Computed values

Within r2SCAN+U+rVV10, FePdCl6 (C2/c) is found to have a net magnetization of 0.0 μ_B/atom. Sc5CSe2 (Pbam) was studied in r2SCAN, where its net magnetization equals 0.0 μ_B/atom. Within r2SCAN, GaRh5S8 (F-43m) is found to have a net magnetization of 0.1 μ_B/atom. Pd3Au2Cd (P-3m1) was studied in r2SCAN, where its net magnetization equals 0.0 μ_B/atom. Within r2SCAN, Rb2CdOF2 (Immm) is found to have a net magnetization of 0.0 μ_B/atom. Within r2SCAN+rVV10, Rb2Pu2ZrS6 (C2/m) is found to have a net magnetization of 0.0 μ_B/atom. Within r2SCAN, ScMnFe2Co2 (Imm2) is found to have a net magnetization of 1.9 μ_B/atom. Cu3MnO6 (P21/c) was studied in r2SCAN+U, where its net magnetization equals 0.2 μ_B/atom. Within r2SCANh, chalcopyrite MgSiP2 is found to have a net magnetization of 0.0 μ_B/atom. Cs2Pu3O8(TeO3)2 (P-1) was studied in r2SCAN+U, where its net magnetization equals 0.3 μ_B/atom. MgVO2 (R-3m) was studied in HSE06, where its net magnetization equals 0.0 μ_B/atom. As measured, MnCoSn (Ni2In type, P63/mmc) has a saturation moment per atom of 0.7 μB. Within r2SCAN, MnCoSn (Cmcm) is found to have a net magnetization of 0.0 μ_B/atom. Within r2SCAN, Ti6GaSn (Pm-3) is found to have a net magnetization of 0.9 μ_B/atom. Ta3RhGe2C (F-43m) was studied in r2SCAN, where its net magnetization equals 0.0 μ_B/atom. Within r2SCAN+U, Fe2Mo3O8 (Cmc21) is found to have a net magnetization of 0.0 μ_B/atom. Within r2SCAN+rVV10, MnFeSe4 (C2/m) is found to have a net magnetization of 0.5 μ_B/atom. Within r2SCAN0, Th2S3 (Pnma) is found to have a net magnetization of 0.0 μ_B/atom. Within r2SCAN, CoPt4Cu2 (Cmmm) is found to have a net magnetization of 0.4 μ_B/atom. Within r2SCAN, ordered Mg0.25Zn0.75O (Pmc21) is found to have a net magnetization of 0.0 μ_B/atom. Within r2SCAN, PdCrO4 (Cmmm) (spin-parallel state) is found to have a net magnetization of 0.3 μ_B/atom. As measured, FePd (alloy, Fm-3m) has a saturation moment per atom of 1.685 μB (magnetic induction). Within r2SCAN, FePd (P2/m) is found to have a net magnetization of 1.7 μ_B/atom. alpha-N2O4 was studied in r2SCAN+U+rVV10, where its net magnetization equals 0.0 μ_B/atom. Within r2SCAN+U, NaVO2 (C2/m) is found to have a net magnetization of 0.0 μ_B/atom. Experimentally, Fe2N (ζ, Pbcn) has a saturation moment per atom of 0.033 μB. epsilon-Fe2N was studied in r2SCAN, where its net magnetization equals 0.6 μ_B/atom.